DFT results

LaNbO6Ti [P3, No. 143] by DFT-r2SCAN => G 55 GPa, Young's modulus 146 GPa
Zr3NiPtCuAl3 [P-6] by DFT-r2SCAN => G 71.4 GPa, Young's modulus 184 GPa, Poisson's ratio 0.29, density ρ 7.43 g/cc, bulk modulus (K) 148 GPa, elastic anisotropy index Aᵁ 0.70
ZnC4O4·2H2O [C2/c, No. 15] by DFT-r2SCAN => G 13.5 GPa, Young's modulus 36.1 GPa, Poisson's ratio 0.34, density ρ 2.33 g/cc, bulk modulus (K) 24.1 GPa, elastic anisotropy index Aᵁ 6.0
Fe2CoSn [F-43m] by DFT-r2SCAN => G 59.8 GPa, Young's modulus 159 GPa, Poisson's ratio 0.33, density ρ 9.03 g/cc, bulk modulus (K) 154 GPa, elastic anisotropy index Aᵁ 2.9
I4MnNi [R-3m, No. 166] by r²SCAN+U+rVV10 => G 12.4 GPa, Young's modulus 31.3 GPa, Poisson's ratio 0.26, density ρ 5.40 g/cc, bulk modulus (K) 18.9 GPa, elastic anisotropy index Aᵁ 2.5
Ba4N4Zr [P-1, No. 2] by DFT-r2SCAN => G 20.2 GPa, Young's modulus 54.0 GPa, Poisson's ratio 0.34, density ρ 5.69 g/cc, bulk modulus (K) 54.4 GPa, elastic anisotropy index Aᵁ 1.2
Pt3Se4 [Fd-3m, No. 227] by DFT-r2SCAN => G 32.0 GPa, Young's modulus 88.0 GPa, Poisson's ratio 0.38, density ρ 10.3 g/cc, bulk modulus (K) 118 GPa, elastic anisotropy index Aᵁ 0.01
MgAl2O4 [Cmcm] by DFT-r2SCAN => G 134 GPa, Young's modulus 334 GPa; vs lab value: MgAl2O4 (Fd-3m): shear modulus = 107.8 GPa (293 K, resonant sphere technique), Young's modulus = 273 GPa (ceramic)